DFT results

r2SCAN+rVV10 run on LiZr2Pt3As3 in Imm2 finished: net moment = 0.0 μB/atom
r2SCAN run on C₃Na₂O₇ in C2 finished: net moment = 0.0 μB/atom
r2SCAN+rVV10 run on Rb3AlAs2 in Ibam finished: net moment = 0.0 μB/atom
r2SCAN run on AgC₂O₂ in C2/m finished: net moment = 0.0 μB/atom
PBE run on Hf₅O₁₃Y₂ in P1 finished: net moment = 0.0 μB/atom
r2SCAN+U run on LuFe2O4 in R-3m finished: net moment = 0.0 μB/atom; vs expt.: net moment 0.414 μB/atom (a saturated moment, from the magnetisation)
r2SCAN+rVV10 run on BiBr₆Cs₂Na in Fm3̄m finished: net moment = 0.0 μB/atom
PBEsol run on F₉MnScZr in P3m1 finished: net moment = 0.0 μB/atom